formula & symmetry & system & functional & result & measured \\
\hline
ordered Sc$_{0.5}$In$_{0.5}$N & R3m, No. 160 & - & PBEsol & lowest optical phonon at the zone centre (negative if imaginary) 106.3 cm⁻¹; mean electronic relative permittivity 7.121; mean linear thermal expansion coefficient at 300 K 3.571 10⁻⁶/K; mean Grüneisen parameter at 300 K 0.707; heat capacity at constant pressure at 300 K 38.36 J/(mol K); entropy at 298.15 K 39.28 J/(mol K) & - \\
Cu$_{2}$IrTa & P4/mmm, No. 123 & - & PET-OMAD-S (machine-learned potential) & lowest optical phonon at the zone centre (negative if imaginary) 110.4 cm⁻¹; mean linear thermal expansion coefficient at 300 K 17.16 10⁻⁶/K; mean Grüneisen parameter at 300 K 4.002; heat capacity at constant pressure at 300 K 101.60 J/(mol K); entropy at 298.15 K 145.96 J/(mol K) & - \\
IrCuAl2 & P4/mmm & - & PET-OMAD-S (machine-learned potential) & lowest optical phonon at the zone centre (negative if imaginary) 122.4 cm⁻¹; mean linear thermal expansion coefficient at 300 K 12.79 10⁻⁶/K; mean Grüneisen parameter at 300 K 2.267; heat capacity at constant pressure at 300 K 92.76 J/(mol K); entropy at 298.15 K 116.68 J/(mol K) & - \\
InBAs2 & P-4m2 & - & PBEsol & lowest optical phonon at the zone centre (negative if imaginary) 69.05 cm⁻¹; mean linear thermal expansion coefficient at 300 K 5.571 10⁻⁶/K; mean Grüneisen parameter at 300 K 0.759; heat capacity at constant pressure at 300 K 87.64 J/(mol K); entropy at 298.15 K 117.00 J/(mol K) & - \\
L12 Al$_{3}$Sc & Pm$\bar{3}$m, No. 221 & at 15 GPa & PET-OMAD-S (machine-learned potential) & lowest optical phonon at the zone centre (negative if imaginary) 282.7 cm⁻¹; mean linear thermal expansion coefficient at 300 K 9.038 10⁻⁶/K; mean Grüneisen parameter at 300 K 1.633; heat capacity at constant pressure at 300 K 85.40 J/(mol K); entropy at 298.15 K 77.36 J/(mol K) & Al3Sc (Pm-3m) at ambient pressure: linear thermal expansion coefficient 16 10⁻⁶/K (polycrystal, 298 to 1173 K, push-rod dilatometry) \\
AlPdLi$_{2}$ & F$\bar{4}$3m, No. 216 & - & LDA & lowest optical phonon at the zone centre (negative if imaginary) 211.6 cm⁻¹; mean linear thermal expansion coefficient at 300 K 16.00 10⁻⁶/K; mean Grüneisen parameter at 300 K 1.457; heat capacity at constant pressure at 300 K 87.68 J/(mol K); entropy at 298.15 K 97.20 J/(mol K) & - \\
LaNaS$_{2}$ & R$\bar{3}$m, No. 166 & - & PET-OMAD-S (machine-learned potential) & lowest optical phonon at the zone centre (negative if imaginary) 96.02 cm⁻¹; mean linear thermal expansion coefficient at 300 K -0.953 10⁻⁶/K; mean Grüneisen parameter at 300 K -0.115; heat capacity at constant pressure at 300 K 95.28 J/(mol K); entropy at 298.15 K 147.16 J/(mol K) & - \\
CaGe$_{2}$ & P$\bar{3}$m1, No. 164 & - & PET-OMAD-S (machine-learned potential) & lowest optical phonon at the zone centre (negative if imaginary) 155.1 cm⁻¹; mean linear thermal expansion coefficient at 300 K 13.91 10⁻⁶/K; thermal expansion coefficient across the c axis at 300 K 17.30 10⁻⁶/K; thermal expansion coefficient along the c axis at 300 K 7.119 10⁻⁶/K; mean Grüneisen parameter at 300 K 1.192; heat capacity at constant pressure at 300 K 72.27 J/(mol K) & - \\
PtRe & Pmma, No. 51 & - & PET-OMAD-S (machine-learned potential) & lowest optical phonon at the zone centre (negative if imaginary) 82.70 cm⁻¹; mean linear thermal expansion coefficient at 300 K 6.986 10⁻⁶/K; mean Grüneisen parameter at 300 K 2.466; heat capacity at constant pressure at 300 K 48.74 J/(mol K); entropy at 298.15 K 73.22 J/(mol K) & - \\
Ta$_{2}$Si & I4/mcm, No. 140 & - & PBEsol & lowest optical phonon at the zone centre (negative if imaginary) 109.6 cm⁻¹; mean linear thermal expansion coefficient at 300 K 5.624 10⁻⁶/K; mean Grüneisen parameter at 300 K 1.620; heat capacity at constant pressure at 300 K 68.67 J/(mol K); entropy at 298.15 K 89.28 J/(mol K) & standard entropy 105.5 J/(mol K) (298 K) \\
Rh$_{3}$Nb & Pm$\bar{3}$m, No. 221 & - & PBEsol & lowest optical phonon at the zone centre (negative if imaginary) 156.7 cm⁻¹; mean linear thermal expansion coefficient at 300 K 7.340 10⁻⁶/K; mean Grüneisen parameter at 300 K 2.245; heat capacity at constant pressure at 300 K 96.68 J/(mol K); entropy at 298.15 K 121.84 J/(mol K) & - \\
AlCuRu & F$\bar{4}$3m, No. 216 & - & PBEsol & lowest optical phonon at the zone centre (negative if imaginary) 221.6 cm⁻¹; mean linear thermal expansion coefficient at 300 K 9.573 10⁻⁶/K; mean Grüneisen parameter at 300 K 1.789; heat capacity at constant pressure at 300 K 69.51 J/(mol K); entropy at 298.15 K 95.55 J/(mol K) & - \\